DFT results

When Co3 Fe4 Ir1 (P4/mmm) is calculated with r2SCAN, the magnetisation is 2.28 T and the spin polarisation at Fermi level is -43 %.

When Ni(ClO₄)₂ (nickel(II) perchlorate) (R3̄) is calculated with r²SCAN+rVV10, the gap slope with pressure is 23.3 meV/GPa, the calculated gap slope with log volume is -0.55 eV, the calculated least direct gap slope with log volume is -0.56 eV, the log moment slope with log volume is 0.00 and the hydrostatic bulk modulus is 23.6 GPa.

We ran r2SCAN on Nb3 Ta2 Ti2 (C2/m) and found that its elastic constant (C11) is 206 GPa, its elastic constant (C12) is 133 GPa, its elastic constant (C13) is 136 GPa, its elastic constant (C22) is 221 GPa, its elastic constant (C23) is 119 GPa and its elastic constant (C33) is 210 GPa.

When C₂₂H₂₇Cl₂NPb (C2) is calculated with r²SCAN+rVV10, the elastic constant (C11) is 24.4 GPa, the elastic constant (C12) is 8.7 GPa, the elastic constant (C13) is 5.6 GPa, the elastic constant (C22) is 18.6 GPa, the elastic constant (C23) is 8.9 GPa and the elastic constant (C33) is 27.6 GPa.

When Pd₂Si (dipalladium silicide) (Fm3̄m) is calculated with r2SCAN, the volume is 15.4 Å³/atom. In experiments on Pd2Si (P-62m), the volume is 13.94 Å³/atom (diffraction).

We ran r2SCAN on SrAcAl3O7 (Cmm2) and found that its mean on site force constant (Sr) is 115 N/m, its mean on site force constant (Al) is 462 N/m, its mean on site force constant (Ac) is 190 N/m and its mean on site force constant (O) is 246 N/m.

When C2 Li1 Mn1 O6 (P1̄) is calculated with r²SCAN+U shifted to the HSE06 gap, the onset of direct absorption at 1 per μm is 3.05 eV, the calculated onset above band gap is 0.07 eV, the onset of direct absorption at 10 per μm is 3.77 eV, the direct absorption at 589 nm is 0.00 per μm and the efficiency of an ideal solar cell 0.5 μm thick by direct absorption is 2.1 %.

When CsMnScSe3 (Cmcm) is calculated with r²SCAN+rVV10, the quadrupole coupling size (Mn) is 22.0 MHz, the highest NQR line (Mn) is 6.59 MHz, the field gradient Vzz (Sc) is 1.76 ×10²¹ V/m², the field gradient's asymmetry (Sc) is 0.27, the quadrupole coupling size (Sc) is 9.36 MHz and the highest NQR line (Sc) is 1.99 MHz.

When O7 Ti1 V2 (Pa3̄) is calculated with HSE06, the calculated least direct gap is 3.45 eV and the calculated band gap with spin-orbit coupling is 3.43 eV.

We ran r2SCAN on As2 Mn1 Mo1 (Pmn2₁) and found that its bulk modulus is 119 GPa.

We ran r²SCAN+rVV10 on Eu1 Ge1 Hg1 Se4 (Ama2) and found that its energy above hull is 0.0 meV/atom, its cohesive energy is 3.47 eV/atom, its density is 6.54 g/cm³ and its formation energy with spin-orbit coupling is -0.894 eV/atom. When it is measured, the density is 6.606 g/cm³ (orthorhombic, calculated from X-ray cell).

We ran r²SCAN with HSE06 band edges on Sc vacancy in orthorhombic LaScO3 (Pnma) (in the growth that favours it most) and found that its formation energy with Fermi level in mid gap is 0.45 eV.

We ran r²SCAN+rVV10 with HSE06 band edges on a film of tetragonal InGaP₂ (001) [zincblende (100)] on cubic SrN₂O₆ (100) and found that its valence offset (film less substrate) is 4.58 eV and its conduction offset (film less substrate) is 0.58 eV.

We ran r²SCAN+rVV10 on Au1 Ba1 Sb3 (P2₁/m) and found that its width of hyperbolic range is 0.50 eV and its mean interband ε2 from 800 to 2500 nm is 22.

When Ba2 Ge1 P2 (P2₁/c) is calculated with HSE06, the lattice thermal conductivity along a at 300 K by the Boltzmann equation in HSE06 is 1.71 W/(m K), the lattice thermal conductivity along b at 300 K by the Boltzmann equation in HSE06 is 1.77 W/(m K), the lattice thermal conductivity along c at 300 K by the Boltzmann equation in HSE06 is 1.89 W/(m K), the free path beyond which half of the heat is carried at 300 K by the Boltzmann equation in HSE06 is 33.1 nm, the mean lattice thermal conductivity with one isotope of each element at 300 K by the Boltzmann equation in HSE06 is 1.81 W/(m K) and the share of the heat-carrying phonons' scattering that is by four-phonon collisions at 300 K by the Boltzmann equation in HSE06 is 6.2 %.

We ran r²SCAN+rVV10 on LaLuTa2N4O2 (Fmm2) (remark: doubtful: it includes the strain energy of another functional's geometry) and found that its energy of formation is -2.23 eV/atom.